Simulation summary

Sc4MgNi (F-43m, no. 216) was studied in r²SCAN, where its V/N equals 21.6 A^3/atom.
Within r²SCAN, La2Ir4InSn3 (P-4m2, no. 115) is found to have a magnitude of the In quadrupole coupling constant of 79.1 MHz and a highest ν_NQR(In) of 13.2 MHz.
Na2MgCuH5 (Cmc21, no. 36) was studied in HSE, where its calculated band gap equals 3.75 eV.
Within r²SCAN, Y6Ir5Au (Immm, no. 71) is found to have a N_4d(EF) of Y in states/(eV·Y atom) of 0.30, a N_5d(EF) of Ir in states/(eV·Ir atom) of 0.37 and a N_5d(EF) of Au in states/(eV·Au atom) of 0.098.
Within r²SCAN, NiZn4 (I4/m, no. 87) is found to have an intraband plasma frequency of 6.29 eV, a root mean square (RMS) electron velocity on the Fermi surface of 9.15 ×10⁵ m/s, a resistivity–mean free path product (ρλ) of 12.3 ×10⁻¹⁶ Ω m², a minimum plasma frequency of 6.19 eV, a maximum Drude plasma frequency of 6.48 eV and a ρλ along the most favorable axis of 11.7 ×10⁻¹⁶ Ω m².
Within r2SCAN with HSE06 band edges, the Li(Sr) defect in Sr4Cu2O7 (P21/c, no. 14) (Wyckoff 4e, x = 0.29, y = 0.22, z = 0.21) is found to have a charge-state transition level (+1/−1) referenced to the VBM of 0.66 eV and a charge-state transition level (+1/−1) under the CBM of 1.52 eV.
K2RbYI6 (R3) was studied in GGA-PBEsol, where its lowest zone-center optical phonon frequency (negative if imaginary) equals 25.29 cm⁻¹, its mean high-frequency relative permittivity equals 3.186, its directionally averaged long-wavelength refractive index equals 1.785 and its Δn (ne − no) equals 0.009.
Within GGA-PBEsol, K2SrZn2S4 (C2/m, no. 12) is found to have a ΔEf of -1.25 eV atom⁻¹.
Within r2SCAN with HSE06 band edges, the V(In) defect in InNbO4 (indium niobate) (C2/m, no. 12) (remark: further charges may be stable) is found to have a charge-state transition level (+3/+2) under the CBM of 4.75 eV, a charge-state transition level (+2/+1) referenced to the VBM of 1.06 eV, a charge-state transition level (+2/+1) under the CBM of 4.00 eV, a charge-state transition level (+1/−3) referenced to the VBM of 1.72 eV and a charge-state transition level (+1/−3) under the CBM of 3.34 eV.
La4FeOS6 (Cm) was studied in HSE, where its calculated band gap equals 1.89 eV.
ordered MgGa0.5Al0.5 (C2/m, no. 12) was studied in r²SCAN, where its modulus of rigidity (G) equals 32.3 GPa, its Young's modulus equals 81.4 GPa, its lateral contraction ratio ν equals 0.26, its density equals 3.23 g/cc, its bulk modulus under hydrostatic loading equals 56.5 GPa and its universal elastic anisotropy index equals 0.07.
Within CHGNet 0.3.0 (machine-learned potential), Sc3NiCu2 (Cmmm) is found to have a V/N of 16.9 A^3/atom.
Within r²SCAN, Na4CeNp3N8 (R-3m, no. 166) is found to have a calculated energy gap including spin-orbit interaction of 0.00 eV.
Within r2SCAN+rVV10, KTl2UBr8 (P2/m, no. 10) is found to have a CBM effective mass of 48.00 m_e.
Within HSE06 + SOC, electrons in BaCa6O(PO4)4 (R-3m) is found to have a peak thermoelectric power factor per relaxation time at 300 K of 3.1 ×10¹⁰ W/(m K² s), a peak thermoelectric power factor per relaxation time at 600 K of 8.1 ×10¹⁰ W/(m K² s) and a peak thermoelectric power factor per relaxation time at 900 K of 13 ×10¹⁰ W/(m K² s).
CaZnIn2 (Cmcm, no. 63) was studied in r²SCAN, where its unscreened free-carrier plasma energy ħω_p equals 4.58 eV, its smallest principal value of unscreened ħω_p equals 4.46 eV, its lowest bulk plasmon energy equals 11.43 eV, its −Re(ε)/Im(ε) at a wavelength of 633 nm equals 0.13, its αs (opaque sample) equals 36 % and its T_lum (film thickness 10 nm) equals 14 %.
Ba3ScNb3O12 (R-3m) was studied in HSE, where its calculated smallest direct gap equals 3.64 eV, its density equals 5.77 g/cc and its formation energy with respect to competing phases equals 47 meV per atom.
Within r2SCAN+rVV10 shifted to the HSE06 gap, MgHgSeS (R3m, no. 160) is found to have a calculated blueshift of the absorption onset from the bandgap of 0.03 eV, a direct absorption onset at α = 10 μm⁻¹ of 2.53 eV, an optical absorption coefficient for vertical transitions at a wavelength of 589 nm of 6.6 per μm and an ideal solar cell efficiency for a 0.5 μm thick absorber with direct absorption only of 31.6 %.
Within r2SCAN+SOC, the Y(Ag) defect in CuAl2-type AgIn2 (12.5% Y-doped) is found to have an average DOS within approximately ±0.4 eV of the Fermi level of 0.391 states/eV per atom.
Within r²SCAN, LaMgPd4Sb2 (R-3m, no. 166) is found to have a V/N of 19.7 A^3/atom.
NaBaSc(BO3)2 (R-3, no. 148) was studied in HSE, where its calculated smallest direct gap equals 5.83 eV and its calculated energy gap including spin-orbit interaction equals 5.83 eV.
Within r²SCAN, a neutral Ba vacancy in Ba5Au6 (Cmmm) is found to have a ΔM_tot per vacancy of 0.00 μB.
Within r2SCAN+U shifted to the HSE06 gap, Ac2ZnCoO6 (Fm-3m, no. 225) is found to have a long-wavelength index of refraction of 2.51, an electronic contribution to the dielectric constant of 6.29, an index of refraction at 589 nm of 2.76, a direct absorption onset at α = 1 μm⁻¹ of 2.83 eV, a calculated blueshift of the absorption onset from the bandgap of 0.84 eV and a direct absorption onset at α = 10 μm⁻¹ of 2.98 eV.
Cu on Ta's site in Tl3Cu3Ta2S8 (C2) was studied in r2SCAN+rVV10 with HSE06 band edges, where its number of unpaired electrons (q = +2) equals 0.00, its number of unpaired electrons (q = 0) equals 2, its number of unpaired electrons (q = -1) equals 3, its number of unpaired electrons (q = -2) equals 2, its number of unpaired electrons (q = -3) equals 1 and its number of unpaired electrons (q = -4) equals 0.00.
Within r²SCAN, Ba2MgZn (P4/mmm) is found to have a ρλ product along the least favorable axis of 18.4 ×10⁻¹⁶ Ω m².
TiRu2P3 (Pmn21) was studied in r2SCAN+rVV10, where its density equals 6.66 g/cc, its formation energy with respect to competing phases equals 139 meV per atom, its cohesive energy equals 5.60 eV atom⁻¹ and its N(EF) equals 0.52 per eV per atom.
Within HSE, TiAu4 (I4/mmm) (remark: doubtful: it relaxed to a cell whose proportions differ from the given one's by over 8%) is found to have a calculated band gap of 0.00 eV.
CaLaPdAg (F-43m, no. 216) was studied in r²SCAN, where its elastic constant C11 equals 88.9 GPa, its elastic constant C12 equals 44.6 GPa and its elastic constant C44 equals 19.4 GPa.
Pb3U2Se8 (C2/m, no. 12) was studied in r2SCAN+rVV10, where its energy above the ground-state hull equals 111 meV per atom, its cohesive energy equals 4.22 eV atom⁻¹, its density equals 7.11 g/cc and its formation energy per atom including spin-orbit coupling equals -0.884 eV atom⁻¹.
the Sn-terminated CaSnO3(010)/Pt(111) interface was studied in r2SCAN+rVV10 (remark: this method failed a lab check: a work of adhesion's change between two substrates), where its work of interfacial separation per unit area equals 1.93 J m-2, its effective work of adhesion min(W_sep, 2γ_metal) equals 1.93 J m-2 and its equilibrium contact angle equals 95 deg.
rutile SnO2 (P42/mnm) (-3.6% biaxial strain in the (100) plane) was studied in r2SCAN+SOC, where its calculated band gap equals 2.30 eV. When unstrained SnO2 (P42/mnm) is measured, the band gap is 3.6 eV (300 K, optical).
Within r2SCAN+U, NaBa2Fe3O7 (P-421m, no. 113) is found to have a magnetisation μ₀M with spins free to rotate of 0.00 T and a resultant moment per magnetic site with spin orientations relaxed of 0.00 μB.